Calculated properties

| Formula | Space group | Functional | Bulk modulus B [GPa] | experimental value |
|---|---|---|---|---|
| Al2SeS2 | I41md, no. 109 | r2SCAN+rVV10 | 34 | - |
| WCrRh6 | P4/mmm, no. 123 | r²SCAN | 269 | - |
| La2ZrIr4Ge3 | P-4m2, no. 115 | r²SCAN | 155 | - |
| Sr4GeBr4 | C2/m, no. 12 | r²SCAN | 17 | - |
| Ti4ON3 | Pm-3m, no. 221 | r²SCAN | 284 | - |
| AgPd2Te2 | C2/m, no. 12 | r²SCAN | 51 | - |
| SiO2 | P21/c, no. 14 | r²SCAN | 13 | SiO2 (amorphous, fused quartz): bulk modulus = 36.9 GPa (293 K) |
| La3Fe2Ga9 | Immm, no. 71 | r²SCAN | 75 | - |
| CaRuRhAs2 | I-4m2, no. 119 | PBEsol | 101 | - |
| CuV6O15 | P1 | r2SCAN+U | 62 | - |
| Hf3GeC | Cmcm, no. 63 | r²SCAN | 168 | - |
| Hf4Zr3N8 | C2/m, no. 12 | r²SCAN | 243 | - |
| zircon-type HoPO4 | - | r2SCAN+D3 | 164 | bulk modulus = 152 GPa (zircon, single crystal, 300 K, high-pressure single-crystal XRD) |
| CuCo4InSe8 | F-43m, no. 216 | r²SCAN | 93 | - |
| Nb4FeGa | P4/mcc, no. 124 | r²SCAN | 174 | - |
| BaMg6Zn6 | Immm, no. 71 | r²SCAN | 50 | - |